orthorhombic VPd5Pt6 (No. 65)
functional: DFT (r2SCAN)
E_form: -0.22 eV atom⁻¹

hexagonal CaMg2 (No. 194)
functional: DFT (LDA)
E_form: -0.13 eV atom⁻¹
measured: formation enthalpy -39.42 kJ/mol (acid solution calorimetry)

KNa2RuCl6 (R3)
functional: r²SCAN+rVV10
E_form: -1.60 eV atom⁻¹

monoclinic Y2Ru2Zn (No. 15)
functional: DFT (r2SCAN)
E_form: -0.33 eV atom⁻¹